Computed values

Compound	Space group	System	Method	Remark	Result	experimental value
amorphous Al₂O₃-SiO₂-SrO (31 mol% SiO₂ and 28.2 mol% SrO, balance Al₂O₃)	-	-	r2SCAN+rVV10	a learned potential made the glass	average Z*(Al) 2.59 e; average Z*(O) -1.76 e; average Z*(Si) 3.04 e; average Z*(Sr) 2.44 e	-
NiPt₂O₆As	C2/c	-	r2SCAN+U	-	calculated band gap E_g 0.00 eV	-
AgGeSeS₂	C2/m	(20-1) surface plane, Se termination above Ag	r2SCAN+rVV10	-	electron work function 5.37 eV	-
KI	Fm-3m	on the r2SCAN+rVV10 structure	CAM-B3LYP	-	calculated lowest direct bandgap 7.73 eV	band gap 6.2 eV (rocksalt)
TaZrScO₆	P4₂nm	-	r2SCAN+SOC	-	spin-orbit-induced spin splitting in the valence band 0.00 meV; conduction-band spin splitting Δ_c 32 meV	-
Ag₂MgSr₂	C2/c	-	r2SCAN	-	bulk elastic modulus 33 GPa	-
GaCu₂Pt₅Y₂	P4/mbm	-	r2SCAN	-	Y 4d electron count per atom (filled states) 2.0; DOS-weighted average of E − E_F over occupied Y 4d states -3.65 eV; Pt 5d electron count per atom (filled states) 9.0; DOS-weighted average of E − E_F over occupied Pt 5d states -3.58 eV; Cu 3d electron count per atom (filled states) 9.7; DOS-weighted average of E − E_F over occupied Cu 3d states -3.41 eV	-
La4RhTe2Se	P2/m	-	r2SCAN+rVV10	-	electronic density of states at the Fermi level N(E_F) 0.72 per eV per atom	-
SrAgSi	P63/mmc	-	PBEsol	-	density of electronic states g(E) within roughly 0.2 eV on either side of the Fermi level 0.860 states/eV per atom; G_VRH 26.06 GPa; Young's modulus (Voigt–Reuss–Hill average) 67.89 GPa; elastic modulus C11 108.7 GPa; elastic modulus C12 61.08 GPa; elastic modulus C13 33.99 GPa	-
V₂TiAg₂S₆	C2/m	-	HSE06	-	calculated lowest direct bandgap 0.61 eV	-
Cu3Zn13	Amm2	-	r2SCAN	-	unscreened Drude plasma frequency ħω_p 8.29 eV; lowest of the three principal unscreened plasma energies 8.18 eV; lowest bulk plasmon energy 12.35 eV; α_s (opaque sample) 26 %; visible light transmittance of a 10 nm film 10 %; hyperbolic spectral bandwidth Δ(ħω) 0.00 eV	-
MoWNb	P3m1	-	r2SCAN	-	interband ε_2 at 3 eV 21; interband ε_2 at 5 eV 25	-
Be₂Si₂As₃P	C2	-	full matrix elements in PBEsol, on HSE06's bands	-	electron mobility μ_e (full matrix elements) 590 cm2/V·s; hole mobility calculated with full matrix elements 620 cm2/V·s	-
Ta₂LaN₄	Cmcm	-	r2SCAN	metallic, and in good metals electrons carry most of the heat	K/μ 1.69; compressional wave velocity 6.50 km s⁻¹; shear-wave speed c_s 3.74 km s⁻¹; average sound velocity 4.15 km s⁻¹; Debye temperature T_D 534 K; κ_L,min 1.4 W/m-K	-
Ir₂BaGe₂	P2₁/c	-	r2SCAN	-	E_f -0.70 eV per atom	-
PdLaLiGe₂	I-4m2	-	r2SCAN	-	mean Bader effective charge Q_B of Li 0.84 e; mean Bader effective charge Q_B of La 1.54 e; mean Bader effective charge Q_B of Pd -0.81 e; mean Bader effective charge Q_B of Ge -0.79 e	-